First-principles data

Compound; Space group; System; Theory; Remark; Result; expt.
magnesium metavanadate; C2/m; -0.8% biaxial strain in the (001) plane; r2SCAN meta-GGA; doubtful: this method may have relaxed the cell to another structure than the given one; "length of lattice vector a 9.677 Å; cell length b 3.416 Å; lattice parameter c 7.063 Å; mass per unit volume 3.187 g/cm^3; mean nearest-neighbour (NN) spacing 1.731 Å; shortest bond length from O to its first coordination sphere 1.624 Å"; MgV2O6 (C2/m): a = 9.279, b = 3.502, c = 6.731 Å (powder, X-ray diffraction, on the paper's own axes)
GaSb(100) [F-43m] with an InAs(100) [F-43m] overlayer, lattice match 2; -; -; r²SCAN+rVV10 with HSE06 band edges; this method missed its lab check; conduction band discontinuity ΔEc (positive if higher in InAs) -0.89 eV; the interface of GaSb with InAs: conduction band offset = 0.92 eV (in size)
Mg8Pd2Sn3; Cmmm; -; r2SCAN meta-GGA; -; "mean net atomic charge of Mg from Bader analysis 1.46 e; mean net atomic charge of Pd from Bader analysis -3.21 e; mean net atomic charge of Sn from Bader analysis -1.76 e"; -
SrPdGeN; P4/nmm; -; r2SCAN meta-GGA; -; "reflectance at a wavelength of 450 nm 31 %; reflectance at a wavelength of 550 nm 31 %; reflectance at a wavelength of 633 nm 36 %; reflectance at a wavelength of 650 nm 37 %"; -